DFT results

Task: estimate the GW (G0W0@PBE) result for c-boron nitride ((110) plane strained biaxially by -3%).
Answer: calculated smallest direct gap 10.79 eV
Measurements on BN (hexagonal (h-BN), P63/mmc) find a smallest direct gap of 6.4 eV (film, 300 K, photocurrent spectroscopy).

Q: What does optB86b-vdW give for ZnTe (F-43m) (-1.2% biaxial strain in the (001) plane)?
A: The hole mass (harmonic mean over directions) is 0.177 m_e, the energy relative to the unstrained cell is 1.624 meV/atom and the mean in-plane stress, positive in tension is -0.758 GPa.
In experiments on unstrained ZnTe (F-43m), the hole mass is 0.6 m_e (300 K).

Task: estimate the r2SCAN result for monoclinic Na3AlO3 (C2/m, no. 12).
Answer: net moment 0.00 μB/atom

Task: estimate the PBEsol result for tetragonal Ca2SO (P4/mmm, no. 123).
Answer: density 2.877 g/cm³, mean distance to the nearest neighbour 2.643 Å, mean distance from O to its 6 nearest neighbours 2.645 Å and mean distance from S to its 6 nearest neighbours 2.645 Å

Task: estimate the r2SCAN result for rock salt zirconium monosulfide.
Answer: net moment 0.00 μB/atom

Q: What does PBEsol give for orthorhombic PmRu2CP (Cmcm, no. 63)?
A: The rise of pressure for each kelvin at fixed volume and 300 K by PBEsol is 4.01 MPa/K and the absolute value of the mean linear thermal expansion at 300 K by PBEsol is 6.6 10⁻⁶/K.

Task: estimate the PBE result for a 2D slab of HfS2 (hafnium(IV) sulfide).
Answer: ionization energy 6.67 eV

Q: What does PET-OMat-S (machine-learned potential) give for cubic ordered In0.5Al0.5 (Fd-3m, no. 227)?
A: The volume is 22.6 Å³/atom.

Task: estimate the r2SCAN result for tetragonal YAgS2 (I41md, no. 109).
Answer: density 4.92 g/cm³ and energy above competing phases 20 meV/atom

Task: estimate the r2SCAN result for Al(TeO3)F (P3).
Answer: volume 17.6 Å³/atom

Task: estimate the PBEsol result for monoclinic NaTe2O6 (C2/m, no. 12).
Answer: energy of formation -1.15 eV/atom

Q: What does r2SCAN give for cubic Ba2SbI (Fm-3m, no. 225)?
A: The volume is 39.2 Å³/atom.

Task: estimate the the Bethe-Salpeter equation (on r2SCAN's bands) result for UOCl4 (I4/m).
Answer: total oscillator strength of the first bright exciton 0.14 per nm³, height of the lowest singlet exciton above the lowest triplet 4.9 meV, best-polarised oscillator strength of the first bright exciton 0.2 per nm³, binding energy of the lowest singlet exciton by the Bethe-Salpeter equation 1.840 eV and height of the first bright exciton above the lowest singlet 643 meV

Task: estimate the r2SCAN result for monoclinic Sc2GaO3(BO3) (P21/m, no. 11).
Answer: net moment 0.00 μB/atom

Task: estimate the PBE result for β-nickel monoaluminide (+2% axial strain in the [110] direction).
Answer: density 5.812 g/cm³, mean distance to the nearest neighbour 2.499 Å, shortest distance from Ni to its first shell of neighbours 2.499 Å, longest distance from Ni to its first shell of neighbours 2.531 Å and mean transverse strain -0.485 %
As measured, unstrained NiAl (B2, Pm-3m) has a density of 5.9 g/cm³.

Q: What does PBEsol give for trigonal HgAs2O6 (P-31m, no. 162)?
A: The bulk modulus is 139 GPa.

Q: What does revTPSS give for Li2TiTeO6 (R3) (remark: doubtful)?
A: The hole mass (harmonic mean over directions) is 2.240 m_e.

Q: What does r2SCAN give for monoclinic IO2F (iodine dioxide fluoride) (Cc, no. 9)?
A: The electronic permittivity is 3.32, the lowest optical vibration at Γ is 98 cm⁻¹, the highest vibration at Γ, with the longitudinal shift is 913 cm⁻¹ and the mean frequency of the polar vibrations is 192 cm⁻¹.

Task: estimate the WC result for trigonal AgCuAl2 (P3m1, no. 156) (remark: doubtful).
Answer: density of states within about 0.2 eV of the Fermi level 0.273 states/eV per atom

Q: What does r2SCAN give for Rb2NaScF6 (Fm-3m)?
A: The electronic permittivity is 2.12, the lowest optical vibration is 66 cm⁻¹, the highest vibration at Γ, with the longitudinal shift is 555 cm⁻¹, the largest principal refractive index is 1.46 and the largest principal Born charge of Sc is 3.30 e.

Q: What does r2SCAN give for KCuF4 (I4/mcm)?
A: The calculated least direct gap is 1.33 eV.

Task: estimate the rev-vdW-DF2 result for monoclinic PdBr4 (P2/c, no. 13).
Answer: volume 26.7 Å³/atom

Q: What does r2SCAN+rVV10 give for Bi2CuO4 (P4/ncc)?
A: The shear modulus is 29 GPa and the Young's modulus is 76 GPa.

Task: estimate the HSE06 result for tetragonal Ag2PbMgSe4 (I-4, no. 82).
Answer: calculated least direct gap 0.49 eV

Task: estimate the r2SCAN result for hexagonal GaP3O9 (gallium metaphosphate) (P-6c2, no. 188).
Answer: density 2.91 g/cm³, energy above competing phases 19 meV/atom and cohesive energy 5.23 eV/atom

Task: estimate the PBE result for rock salt sodium iodide.
Answer: shear modulus 8.3 GPa and Young's modulus 21 GPa
Measurements on NaI (Fm-3m) find a shear modulus of 8.59 GPa and a Young's modulus of 22 GPa.

Task: estimate the r2SCAN result for rhombohedral HfSiC2 (R3m, no. 160) (-2% axial strain in the [0001] direction) (remark: doubtful).
Answer: hole mass (harmonic mean over directions) 1.408 m_e

Q: What does r2SCAN give for hexagonal NpF3 (neptunium(III) fluoride) (P63/mmc, no. 194)?
A: The density is 9.12 g/cm³, the energy above competing phases is 72 meV/atom and the cohesive energy is 5.90 eV/atom.
In the lab, NpF3 (hexagonal, P-3c1) shows a density of 9.12 g/cm³.

Q: What does r2SCAN+U give for tetragonal V3NF3 (P-4m2, no. 115)?
A: The net moment is 0.00 μB/atom.

Q: What does r2SCAN give for Tl2CuNbSe4 (C2)?
A: The mean electron mass is 0.99 m_e.

Task: estimate the r2SCAN+rVV10 result for tetragonal K2PdCl4 (potassium chloropalladite) (P4/mmm, no. 123).
Answer: net moment 0.00 μB/atom

Task: estimate the PBE result for YAu2Si2 (I4/mmm) (wavelength: 633, thickness: 10).
Answer: least plasma energy over polarisations 4.90 eV, reflectance at 633 nm 51 %, plasmonic quality −ε1/ε2 at 633 nm 0.00, lightness L* 78, redness a* 0.00 and yellowness b* -1